Computed values

When Ge<sub>2</sub>As<sub>2</sub>Te<sub>5</sub> in P-3m1, no. 164 is calculated with r2SCAN+D4, the barrier to sliding is 1.74 meV/Å².

When Ag2CrO4 in Pnma is calculated with r2SCAN+D3 (remark: D3 may have made this false), the formation energy is -1.18 eV per atom. As measured, it has a formation enthalpy of -712 kJ/mol (298 K).

When GaPd<sub>6</sub>Sb in P4/mmm, no. 123 is calculated with HSE06 hybrid DFT, the calculated band gap with spin-orbit coupling is 0.00 eV.

We ran r2SCAN+U on Np<sub>2</sub>CaCs<sub>3</sub>O<sub>9</sub> in P3m1, no. 156 and found that its nearest neighbours (Np–O) is 1.97 Å, its nearest neighbours (Ca–O) is 2.41 Å and its nearest neighbours (Cs–O) is 3.08 Å.

We ran r2SCAN meta-GGA on Y2Cu4SnGe3 in P-4m2 and found that its plasma frequency is 4.50 eV, its rms Fermi velocity is 6.19 ×10⁵ m/s, its resistivity times mean free path is 16.3 ×10⁻¹⁶ Ω m², its lowest plasma frequency is 3.26 eV, its highest plasma frequency is 5.00 eV and its resistivity times mean free path along best axis is 13.7 ×10⁻¹⁶ Ω m².

When Ti<sub>2</sub>Al<sub>2</sub>BaO<sub>8</sub> in P-3, no. 147 is calculated with r2SCAN meta-GGA, the hole Frohlich coupling is 8.47 and the mean longitudinal polar phonon is 50 meV.

We ran r2SCAN+rVV10 with HSE06 band edges on Ho on Na's site in Cs2NaErCl6 in Fm-3m (in the growth that favours it most) and found that its formation energy with Fermi level in mid gap is -1.95 eV.

When C21H13CdNO4 in P-1 is calculated with r2SCAN+rVV10, the shear modulus is 8.3 GPa, the Young's modulus is 22.0 GPa, the Poisson ratio is 0.33, the density is 1.86 g/cm³, the hydrostatic bulk modulus is 16.9 GPa and the universal anisotropy index is 4.4.

We ran r2SCAN meta-GGA on Si on In's site next to a vacancy of In in zinc-blende InP in F-43m (remark: Si_In–v_In(+1) can rearrange into a lower defect; the host may rearrange around Si_In–v_In(+1); Si_In–v_In can rearrange into a lower defect; v_In(0) can rearrange into a lower defect; the host may rearrange around v_In(0); v_In can rearrange into a lower defect) and found that its binding energy (positive if they attract) (Si_In(+1) + v_In(0) → Si_In–v_In(+1)) is 0.11 eV.

When a C<sub>As</sub> center in Co<sub>5</sub>Ta<sub>4</sub>As<sub>5</sub> in I-4, no. 82 (8g site at (0.09, 0.21, 0.75)) is calculated with HSE06 hybrid DFT, the transition level above valence band (+1/0) is 0.67 eV, the transition level below conduction band (+1/0) is 1.22 eV, the transition level above valence band (0/-1) is 1.41 eV and the transition level below conduction band (0/-1) is 0.48 eV.

When PtK<sub>3</sub>O<sub>2</sub> in Pnnm, no. 58 is calculated with r2SCAN meta-GGA, the energy above hull is 16 meV/atom, the cohesive energy is 3.42 eV/atom, the density is 4.30 g/cm³ and the formation energy with spin-orbit coupling is -1.092 eV/atom.

When CdCaSe<sub>2</sub> in R-3m, no. 166 is calculated with PET-OMat-S+D3(BJ) (machine-learned potential), the bulk modulus is 57 GPa.

When a (11-20) slab of PtRb<sub>2</sub>C<sub>2</sub> in P-3m1, no. 164 (PtRb2C2 termination above PtRb2C2) is calculated with r2SCAN meta-GGA, the outer atoms move out from slab middle (Rb) is 0.03 Å, the outer atoms move out from slab middle (Pt) is -0.22 Å and the outer atoms move out from slab middle (C) is -0.21 Å.

We ran r2SCAN meta-GGA on TaP in I4<sub>1</sub>md, no. 109 and found that its percent change of axes for 1 percent of volume (a) is 0.28 and its percent change of axes for 1 percent of volume (c) is 0.44.

We ran HSE06 hybrid DFT on V<sub>4</sub>O<sub>3</sub>F<sub>9</sub> in P1, no. 1 and found that its sizes of the largest moments within atomic spheres (V) is 1.44 μB and its sizes of the largest moments within atomic spheres (O) is 0.17 μB.

We ran r2SCAN meta-GGA on CaGeO3 in I41/a and found that its electron Frohlich coupling is 1.81, its electron polaron binding is 128 meV, its electron polaron mass is 0.59 m_e, its hole Frohlich coupling is 6.96 and its mean longitudinal polar phonon is 69 meV.

When a Cl<sub>O</sub> center in V<sub>2</sub>Te<sub>2</sub>O<sub>9</sub> in P2<sub>1</sub>/c, no. 14 (lattice site 4e (0.19, 0.64, 0.95), growth environment where the defect forms most readily) is calculated with r2SCAN with HSE06 band edges, the formation energy with Fermi level at valence band top (charge +1) is -0.77 eV and the formation energy with Fermi level at valence band top (charge 0) is 1.38 eV.

We ran r2SCAN meta-GGA on rock-salt ZrN in Fm-3m and found that its lattice constant a is 4.586 Å, its density is 7.247 g/cm³, its mean distance to the nearest neighbour is 2.293 Å, its shortest distance from Zr to its first shell of neighbours is 2.293 Å and its longest distance from Zr to its first shell of neighbours is 2.293 Å. In the lab, it shows a = 4.578 Å and a density of 7.349 g/cm³ (NaCl type, X-ray density).

We ran r2SCAN meta-GGA on Zn<sub>3</sub>Ta<sub>3</sub>N in Fd-3m, no. 227 and found that its shear modulus is 120 GPa, its Young's modulus is 301 GPa, its Poisson ratio is 0.25, its density is 12.9 g/cm³, its hydrostatic bulk modulus is 203 GPa and its universal anisotropy index is 0.03.

We ran r2SCAN meta-GGA on YSeO<sub>3</sub>F in P2<sub>1</sub>/c, no. 14 and found that its bulk over shear modulus is 1.54, its longitudinal sound speed is 5.21 km/s, its transverse sound speed is 3.07 km/s, its mean sound speed is 3.40 km/s, its Debye temperature is 425 K and its minimum lattice thermal conductivity is 1.1 W/(m K).

We ran rVV10 on ZrWS2Te2 in P3m1 and found that its volume is 24.5 Å³ per atom.

When C<sub>28</sub>H<sub>16</sub>Cd<sub>2</sub>N<sub>4</sub>O<sub>8</sub> in P-1, no. 2 is calculated with r2SCAN+rVV10, the bulk over shear modulus is 2.72, the longitudinal sound speed is 4.37 km/s, the transverse sound speed is 2.17 km/s, the mean sound speed is 2.44 km/s, the Debye temperature is 334 K and the minimum lattice thermal conductivity is 1.0 W/(m K).

We ran r2SCAN+rVV10 on U<sub>2</sub>ScK<sub>3</sub>S<sub>6</sub> in C2/m, no. 12 and found that its energy above hull is 17 meV/atom, its cohesive energy is 4.97 eV/atom, its density is 4.50 g/cm³ and its formation energy with spin-orbit coupling is -1.836 eV/atom.

We ran r2SCAN+rVV10 on SnSr<sub>5</sub>Te<sub>6</sub> in C2/m, no. 12 (calculated at 300 K) and found that its lattice thermal conductivity (a) is 3.3 W/(m K), its lattice thermal conductivity (b) is 3.1 W/(m K) and its lattice thermal conductivity (c) is 3.3 W/(m K).

When GaNiLa<sub>3</sub>S<sub>7</sub> in P6<sub>3</sub>, no. 173 is calculated with r2SCAN meta-GGA, the energy above hull is 0.0 meV/atom, the cohesive energy is 5.19 eV/atom and the density is 4.68 g/cm³.

When interstitial H in PtI3 in C2/c (in the growth that favours it most) is calculated with r2SCAN+rVV10 with HSE06 band edges, the formation energy with Fermi level at valence band top (charge +1) is 0.34 eV, the formation energy with Fermi level at valence band top (charge 0) is 1.32 eV and the formation energy with Fermi level at valence band top (charge -1) is 2.80 eV.

We ran r2SCAN meta-GGA on Sn<sub>3</sub>PO<sub>4</sub>F<sub>3</sub> in R3, no. 146 and found that its electrons per atom (filled shells, Sn 5s) is 1.7, its band centre from the valence band top (filled shells, Sn 5s) is -3.10 eV, its electrons per atom (filled shells, Sn 5p) is 1.0, its band centre from the valence band top (filled shells, Sn 5p) is -3.05 eV, its electrons per atom (filled shells, P 3p) is 1.0 and its band centre from the valence band top (filled shells, P 3p) is -5.69 eV.

We ran r2SCAN with HSE06 band edges on a N<sub>Sb</sub> center in half-Heusler NiScSb (in the growth environment that most promotes this defect) and found that its formation energy with Fermi level at valence band top (charge 0) is 5.57 eV, its formation energy with Fermi level at valence band top (charge -1) is 5.59 eV and its formation energy with Fermi level at valence band top (charge -2) is 5.99 eV.

When Hf<sub>2</sub>ZrB<sub>6</sub> in P6/mmm, no. 191 is calculated with HSE06 hybrid DFT (remark: doubtful: it includes the strain energy of another functional's geometry), the formation energy is -1.09 eV per atom.

We ran DFT (PBEsol) on AgYBaSSe<sub>2</sub> in Cmcm, no. 63 and found that its lowest optical phonon at the zone centre (negative if imaginary) is 55.43 cm⁻¹, its mean electronic relative permittivity is 7.519, its mean lattice thermal conductivity at 300 K is 2.341 W/(m K), its mean lattice thermal conductivity at 300 K with a single isotope of each element is 2.357 W/(m K) and its long-wavelength refractive index (mean over directions) is 2.742.

When TiAlGe in Cmmm is calculated with r2SCAN meta-GGA, the volume is 15.8 Å³ per atom.

We ran SCAN on KNH<sub>2</sub> in P2<sub>1</sub>/m, no. 11 and found that its formation energy is -0.43 eV per atom. As measured, KNH2 (P21/m) has a formation enthalpy of -28.3 kcal/mol (298 K).